Calculated properties

Task: estimate the DFT-r2SCAN result for rubidium manganese iron hydride (Rb2MnFeH6) [No. 164].
Answer: quadrupole coupling size (Mn) 107 MHz, highest NQR line (Mn) 32.2 MHz, field gradient Vzz (Fe) 1.05 ×10²¹ V/m², field gradient's asymmetry (Fe) 0.00, field gradient Vzz (H) 0.71 ×10²¹ V/m² and field gradient's asymmetry (H) 0.58

Q: What does DFT-HSE06 give for rubidium lithium neptunium chloride (Rb2LiNpCl6) [No. 225]?
A: The calculated least direct gap is 3.73 eV.

Task: estimate the r2SCAN+D3(BJ) result for AsPO2F6 [P-1] (at 8 GPa) (remark: without LO-TO splitting).
Answer: highest zone-center phonon frequency 1217 cm-1

Task: estimate the r2SCAN with HSE06 band edges result for an O interstitial in barium strontium oxide (BaSr2O3) [No. 71] (remark: further charges may be stable).
Answer: transition level above valence band (0/-2) 2.33 eV and transition level below conduction band (0/-2) 1.60 eV

Task: estimate the DFT-r2SCAN result for diindium trioxide (In2O3) [No. 12] (-1.5% biaxial strain in the (001) plane).
Answer: volume 12.1 Å³/atom
In experiments on unstrained In2O3 (R-3c), the volume is 12.61 Å³/atom (diffraction).

Task: estimate the DFT-r2SCAN result for sodium zirconium bismuth telluride (NaZr2BiTe2) [No. 166] (at 1.5 GPa).
Answer: volume 27.3 Å³/atom

Q: What does DFT-r2SCAN give for intermetallic Ti2RhZn [No. 123]?
A: The colour CIELAB (L*) is 78, the colour CIELAB (a*) is 4, the colour CIELAB (b*) is 11 and the colour CIELAB (C*) is 12.

Task: estimate the EV93 result for tantalum manganese selenide (TaMnSe5) [No. 11] (+1.5% uniaxial strain along [010], other dimensions held) (remark: not the ground state).
Answer: density of states within about 0.4 eV of the Fermi level 0.301 states/eV per atom, spin polarisation near the Fermi level 60.85 % and largest spin moment on one atom 3.624 μB

Q: What does r2SCAN+rVV10 give for cesium tin chloride (Cs3SnCl6) [No. 14]?
A: The energy above hull is 99 meV/atom, the cohesive energy is 3.25 eV/atom, the density is 3.31 g/cm³ and the formation energy with spin-orbit coupling is -1.879 eV/atom.

Task: estimate the r2SCAN+rVV10 and r2SCAN result for PtGeF6 [No. 12].
Answer: electron Frohlich coupling 5.25, electron polaron binding 321 meV, hole Frohlich coupling 8.69 and mean longitudinal polar phonon 57 meV

Task: estimate the PET-OMAD-S (machine-learned potential) result for intermetallic MgNb2Ni3 [No. 123].
Answer: lowest optical phonon at the zone centre (negative if imaginary) 87.53 cm⁻¹

Task: estimate the DFT-HSE06 result for C10H12O4S [No. 4].
Answer: calculated band gap 5.24 eV

Q: What does DFT-HSE06 give for CuN3 [I41/amd] (at 8 GPa)?
A: The calculated smallest direct gap is 1.926 eV.
Measurements on CuN3 (I41/a) at ambient pressure find a band gap of 4.17 eV.

Q: What does PET-OMAD-S (machine-learned potential) give for ordered Si0.5Sn0.5 [No. 8] (at 3 GPa)?
A: The volume is 25.3 Å³/atom.

Q: What does rev-vdW-DF2 give for Ag2CdTiS2Te2 [Fmm2]?
A: The lowest optical phonon at the zone centre (negative if imaginary) is 24.64 cm⁻¹.

Q: What does r2SCAN+rVV10 give for orthorhombic molybdenum(VI) fluoride?
A: The mean Bader basin volume (Mo) is 7.8 Å³ and the mean Bader basin volume (F) is 14.3 Å³.

Q: What does DFT-HSE06 give for ZrGeTeSe3 [Cmc21]?
A: The calculated layer band gap is 1.78 eV.

Q: What does GLLB-SC give for CaMg3Te4 [Pm-3m]?
A: The hole mass (harmonic mean over directions) is 0.342 m_e.

Task: estimate the r2SCAN+U result for potassium cerium bromide (KCe2Br6) [No. 12].
Answer: energy above hull 32 meV/atom and density 3.64 g/cm³

Q: What does DFT-r2SCAN give for Al2GaPtSc3Ge2 [No. 38]?
A: The formation energy is -0.92 eV/atom.

Task: estimate the r2SCAN+rVV10 shifted to the HSE06 gap result for RbHBrF [No. 8].
Answer: refractive index at 589 nm (at 37° from c) 1.56, refractive index at 589 nm (along b) 1.57 and refractive index at 589 nm (at 38° from a) 1.65

Task: estimate the DFT-r2SCAN result for Ba3RhC3N3 [No. 176] (at 300 K).
Answer: frequency below which heat is carried in 100 nm grains (90%) 95 cm-1

Task: estimate the Meep, on r2SCAN result for molybdenum nitride (Mo3N4) [No. 176].
Answer: wire-grid extinction ratio at 193 nm 27.6 dB and wire-grid transmittance at 193 nm 28 %

Task: estimate the r2SCAN+U result for cobalt gallium rhodium oxide (CoGaRhO4) [No. 91] (at 300 K).
Answer: median free path (heat carriers) 210 nm, median speed (heat carriers) 3.5 km/s and median lifetime (heat carriers) 54 ps

Q: What does r2SCAN+rVV10 give for C26H32N2O8 [No. 2]?
A: The energy above hull is 170 meV/atom, the cohesive energy is 4.82 eV/atom and the density is 1.45 g/cm³.

Q: What does DFT-r2SCAN give for a zircon-type gadolinium orthovanadate(310) slab?
A: The surface energy is 0.77 J/m2.

Q: What does DFT-r2SCAN give for manganese palladium arsenide (MnPd7As2) [No. 139]?
A: The log moment slope with log volume is 0.17 and the hydrostatic bulk modulus is 154 GPa.

Task: estimate the r2SCAN+rVV10 result for the (101) surface of Ag2ZnGeSe4 [I-4] (remark: perhaps lowered by a distortion).
Answer: surface energy 0.49 J/m2

Q: What does r2SCAN+rVV10 shifted to the HSE06 gap give for potassium sodium tantalum chloride (KNaTaCl6) [No. 163]?
A: The refractive index at long wavelengths is 1.75, the electronic permittivity is 3.07, the refractive index at 589 nm is 1.71, the birefringence at long wavelengths is 0.033, the birefringence at 589 nm is 0.044 and the onset of direct absorption at 1 per μm is 1.53 eV.

Task: estimate the DFT-r2SCAN result for beryllium chromium sulfide (BeCr2S4) [No. 227].
Answer: energy above hull 0.0 meV/atom, cohesive energy 4.33 eV/atom and density 3.53 g/cm³

Task: estimate the DFT-r2SCAN result for Mn2HfS4 [P4122].
Answer: Curie temperature 186 K, mean field temperature 304 K, Curie Weiss temperature -439 K and magnon bandwidth 35 meV

Q: What does r2SCAN + spin-orbit coupling give for electrons in ordered CuAlSe0.5S1.5 [No. 5]?
A: The highest power factor over relaxation time (with a coefficient of at least 100 microvolt per K, 300 K) is 2.3 ×10¹⁰ W/(m K² s), the highest power factor over relaxation time (with a coefficient of at least 100 microvolt per K, 600 K) is 18 ×10¹⁰ W/(m K² s) and the highest power factor over relaxation time (with a coefficient of at least 100 microvolt per K, 900 K) is 39 ×10¹⁰ W/(m K² s).